Computed values

When tetragonal LaZnIn5 (No. 123) is calculated with r²SCAN, the first-neighbor distance r(Zn–In) is 2.86 Å, the In–In nearest-neighbor distance is 3.02 Å and the first-neighbor distance r(La–In) is 3.34 Å. We ran r2SCAN+rVV10 and r2SCAN on orthorhombic SrAg2SnSe4 (No. 23) and found that its max. thickness-shear k² is 0.3 %, its max. e31,f (clamped film) is 0.16 C m⁻² and its highest figure of merit for piezoelectric energy harvesting is 0.23 GPa. When tetragonal HfTaCu (No. 123) is calculated with PET-OMat-S (machine-learned potential), the enthalpy of formation is 0.00 eV/atom. We ran r2SCAN+U on orthorhombic Sr2CoInO5 (No. 36) and found that its vibrational Helmholtz energy A_vib at 50 K is 53 meV/atom, its vibrational Helmholtz energy A_vib at 100 K is 51 meV/atom, its vibrational Helmholtz energy A_vib at 200 K is 39 meV/atom, its vibrational Helmholtz energy A_vib at 298 K is 19 meV/atom, its vibrational Helmholtz energy A_vib at 600 K is -81 meV/atom and its vibrational Helmholtz energy A_vib at 1000 K is -272 meV/atom. We ran r2SCAN+rVV10 on trigonal NaInSb (No. 164) and found that its density is 4.64 g cm⁻³, its energy relative to competing phases is 42 meV/atom, its cohesive energy per atom is 2.53 eV/atom and its electronic DOS g(EF) is 0.01 per eV per atom. When orthorhombic Mo2RuNi (No. 65) is calculated with MACE-MPA-0 (machine-learned potential), the bulk modulus K is 251 GPa. We ran r2SCAN+U on triclinic V5O9 (No. 1) and found that its bulk modulus K is 202 GPa. We ran r²SCAN on orthorhombic MoIrCo5Al (No. 38) (biaxially strained by -1% in the (100) plane) (remark: doubtful: the average over energy may be far from the value at the Fermi level itself, and can even change the other way) and found that its density of states within about 0.2 eV of the Fermi energy is 1.087 states/eV per atom. We ran GGA-PBEsol on a neutral Sn-on-In antisite in Ag8In2Sn (P-1) (33-atom cell) and found that its density of states within about 0.4 eV of the Fermi energy is 0.281 states/eV per atom. We ran r²SCAN on HoFe2Si2 (I4/mmm) and found that its local magnetic moment on Fe excluding 4f moments is 2.58 μB and its local magnetic moment on Si excluding 4f moments is -0.06 μB. We ran HSE on tetragonal SrCuSeF (No. 129) (under uniaxial strain of +2% in the [110] direction) and found that its volume per atom is 18.5 Å3/atom. In experiments on unstrained SrCuSeF (P4/nmm), the volume is 18.25 Å³/atom (diffraction). We ran r2SCAN+U on o-LiMnO2 and found that its volume per atom is 9.2 Å3/atom. As measured, LiMnO2 (Pmmn) has a volume of 9.24 Å³/atom (diffraction). We ran r²SCAN on tetragonal Y2RhPt3Si4 (No. 115) and found that its rigidity modulus is 64.6 GPa, its modulus of elasticity in tension is 172 GPa, its transverse contraction ratio is 0.33, its density is 9.64 g cm⁻³, its incompressibility K is 172 GPa and its universal anisotropy is 0.28. When monoclinic AgAsBr4 (No. 15) is calculated with r2SCAN+rVV10, the density-of-states mass md* for holes is 1.0 m0, the valence-band effective DOS at 300 K is 2.5e+19 cm^-3 and the ΔE(VB1–VB2) is 0.00 eV. We ran r²SCAN on tetragonal Li2Ti3Pd2AuIn3 (No. 119) and found that its bulk modulus K is 115 GPa. We ran r²SCAN on orthorhombic La2NiGe (No. 62) and found that its reflectivity for light of wavelength 450 nm is 48 %, its reflectivity for light of wavelength 550 nm is 49 %, its reflectivity for light of wavelength 633 nm is 52 % and its reflectivity for light of wavelength 650 nm is 52 %.